trigonal Nb2Mg4O9 (space group P-3c1, trigonal) by harmonic phonons in HSE06 (as a correction to r²SCAN's) -> vibrational entropy at 298 K (HSE06) 238 J/(mol K), HSE06 harmonic constant-volume heat capacity C_V at 298 K 276 J/(mol K), high-to-low edge ratio of the lowest-lying vibrational band gap with the HSE06 hybrid functional (1 for a gapless spectrum) 1, maximum HSE06 phonon frequency at Γ (no NAC) 825 cm-1, HSE06 most negative phonon frequency (0 if no imaginary modes) 0 cm-1, minimum Γ-point optical mode frequency with the HSE06 hybrid functional (imaginary modes negative) 89 cm-1
andalusite (Al2SiO5) by harmonic phonons in HSE06 (as a correction to r²SCAN's) -> vibrational entropy at 298 K (HSE06) 92.8 J/(mol K), HSE06 harmonic constant-volume heat capacity C_V at 298 K 121.6 J/(mol K), high-to-low edge ratio of the lowest-lying vibrational band gap with the HSE06 hybrid functional (1 for a gapless spectrum) 1.03, maximum HSE06 phonon frequency at Γ (no NAC) 1122 cm-1, HSE06 most negative phonon frequency (0 if no imaginary modes) 0 cm-1, minimum Γ-point optical mode frequency with the HSE06 hybrid functional (imaginary modes negative) 102 cm-1 [experiment: standard entropy = 93.77 J/(mol K) (andalusite, 298.15 K), heat capacity = 122.6 J/(mol K) (andalusite, 298 K, smoothed by fit to calorimetric data)]
triclinic V2AgO6 (space group P-1, triclinic) by harmonic phonons in HSE06 (with PBEsol+U's Born charges) -> vibrational entropy at 298 K (HSE06) 180.9 J/(mol K), HSE06 harmonic constant-volume heat capacity C_V at 298 K 163.8 J/(mol K), high-to-low edge ratio of the lowest-lying vibrational band gap with the HSE06 hybrid functional (1 for a gapless spectrum) 1.07, maximum HSE06 phonon frequency at Γ (no NAC) 1012 cm-1, HSE06 most negative phonon frequency (0 if no imaginary modes) 0 cm-1, minimum Γ-point optical mode frequency with the HSE06 hybrid functional (imaginary modes negative) 93 cm-1
rhombohedral FeCuO3 (space group R-3, rhombohedral) by HSE06, harmonic -> vibrational entropy at 298 K (HSE06) 82.0 J/(mol K), high-to-low edge ratio of the lowest-lying vibrational band gap with the HSE06 hybrid functional (1 for a gapless spectrum) 1, maximum HSE06 phonon frequency at Γ (no NAC) 645 cm-1, HSE06 most negative phonon frequency (0 if no imaginary modes) 0 cm-1, minimum Γ-point optical mode frequency with the HSE06 hybrid functional (imaginary modes negative) 189 cm-1, ⟨ω_ph⟩ (HSE06) 370 cm-1
ceria (CeO2) by harmonic phonons in HSE06 (as a correction to r²SCAN's) -> vibrational entropy at 298 K (HSE06) 63.9 J/(mol K), HSE06 harmonic constant-volume heat capacity C_V at 298 K 61.2 J/(mol K), high-to-low edge ratio of the lowest-lying vibrational band gap with the HSE06 hybrid functional (1 for a gapless spectrum) 1.11, maximum HSE06 phonon frequency at Γ (no NAC) 451 cm-1, HSE06 most negative phonon frequency (0 if no imaginary modes) 0 cm-1, minimum Γ-point optical mode frequency with the HSE06 hybrid functional (imaginary modes negative) 266 cm-1 [experiment: standard entropy = 14.89 cal/(mol K) (cerianite, 298.15 K), heat capacity = 61.5 J/(mol K) (298 K), highest zone-centre phonon = 464 cm⁻¹ (cubic fluorite, ceramic, 300 K, Raman scattering)]
Mg2ZnAs2 (space group P3m1) by harmonic phonons in HSE06 (as a correction to r²SCAN's) -> vibrational entropy at 298 K (HSE06) 169.5 J/(mol K), HSE06 harmonic constant-volume heat capacity C_V at 298 K 117.0 J/(mol K), high-to-low edge ratio of the lowest-lying vibrational band gap with the HSE06 hybrid functional (1 for a gapless spectrum) 1.05, maximum HSE06 phonon frequency at Γ (no NAC) 303 cm-1, HSE06 most negative phonon frequency (0 if no imaginary modes) 0 cm-1, minimum Γ-point optical mode frequency with the HSE06 hybrid functional (imaginary modes negative) 94 cm-1
sapphire (Al2O3) by harmonic phonons in HSE06 (as a correction to r²SCAN's) -> vibrational entropy at 298 K (HSE06) 51.0 J/(mol K), HSE06 harmonic constant-volume heat capacity C_V at 298 K 78.5 J/(mol K), high-to-low edge ratio of the lowest-lying vibrational band gap with the HSE06 hybrid functional (1 for a gapless spectrum) 1, maximum HSE06 phonon frequency at Γ (no NAC) 761 cm-1, HSE06 most negative phonon frequency (0 if no imaginary modes) 0 cm-1, minimum Γ-point optical mode frequency with the HSE06 hybrid functional (imaginary modes negative) 306 cm-1 [experiment: standard entropy = 50.99 J/(mol K) (α (corundum), 298 K), heat capacity = 79.04 J/(mol K) (α), highest zone-centre phonon = 751 cm⁻¹ (corundum, ceramic, Raman backscattering)]
monoclinic MgTeO4 (space group P2/c, monoclinic) by harmonic phonons in HSE06 (as a correction to r²SCAN's) -> vibrational entropy at 298 K (HSE06) 91.2 J/(mol K), HSE06 harmonic constant-volume heat capacity C_V at 298 K 105.0 J/(mol K), high-to-low edge ratio of the lowest-lying vibrational band gap with the HSE06 hybrid functional (1 for a gapless spectrum) 1.06, maximum HSE06 phonon frequency at Γ (no NAC) 838 cm-1, HSE06 most negative phonon frequency (0 if no imaginary modes) 0 cm-1, minimum Γ-point optical mode frequency with the HSE06 hybrid functional (imaginary modes negative) 165 cm-1
monoclinic TiMnCa2O6 (space group P2_1/c, monoclinic) by harmonic phonons in HSE06 (as a correction to r²SCAN's, with PBEsol+U's Born charges) -> vibrational entropy at 298 K (HSE06) 175 J/(mol K), HSE06 harmonic constant-volume heat capacity C_V at 298 K 191 J/(mol K), high-to-low edge ratio of the lowest-lying vibrational band gap with the HSE06 hybrid functional (1 for a gapless spectrum) 1.25, maximum HSE06 phonon frequency at Γ (no NAC) 828 cm-1, HSE06 most negative phonon frequency (0 if no imaginary modes) 0 cm-1, minimum Γ-point optical mode frequency with the HSE06 hybrid functional (imaginary modes negative) 141 cm-1
Sr6CaZr(BO3)6 (space group R-3) by harmonic phonons in HSE06 (as a correction to r²SCAN's) -> vibrational entropy at 298 K (HSE06) 640 J/(mol K), HSE06 harmonic constant-volume heat capacity C_V at 298 K 547 J/(mol K), high-to-low edge ratio of the lowest-lying vibrational band gap with the HSE06 hybrid functional (1 for a gapless spectrum) 1.03, maximum HSE06 phonon frequency at Γ (no NAC) 1383 cm-1, HSE06 most negative phonon frequency (0 if no imaginary modes) 0 cm-1, minimum Γ-point optical mode frequency with the HSE06 hybrid functional (imaginary modes negative) 60 cm-1
monoclinic AlAsO4 (space group P2/c, monoclinic) by harmonic phonons in HSE06 (as a correction to r²SCAN's) -> vibrational entropy at 298 K (HSE06) 66.0 J/(mol K), HSE06 harmonic constant-volume heat capacity C_V at 298 K 94.2 J/(mol K), high-to-low edge ratio of the lowest-lying vibrational band gap with the HSE06 hybrid functional (1 for a gapless spectrum) 1, maximum HSE06 phonon frequency at Γ (no NAC) 860 cm-1, HSE06 most negative phonon frequency (0 if no imaginary modes) 0 cm-1, minimum Γ-point optical mode frequency with the HSE06 hybrid functional (imaginary modes negative) 236 cm-1
kotoite-type Mg3B2O6 by harmonic phonons in HSE06 (as a correction to r²SCAN's) -> vibrational entropy at 298 K (HSE06) 136 J/(mol K), HSE06 harmonic constant-volume heat capacity C_V at 298 K 172 J/(mol K), high-to-low edge ratio of the lowest-lying vibrational band gap with the HSE06 hybrid functional (1 for a gapless spectrum) 1.04, maximum HSE06 phonon frequency at Γ (no NAC) 1350 cm-1, HSE06 most negative phonon frequency (0 if no imaginary modes) 0 cm-1, minimum Γ-point optical mode frequency with the HSE06 hybrid functional (imaginary modes negative) 153 cm-1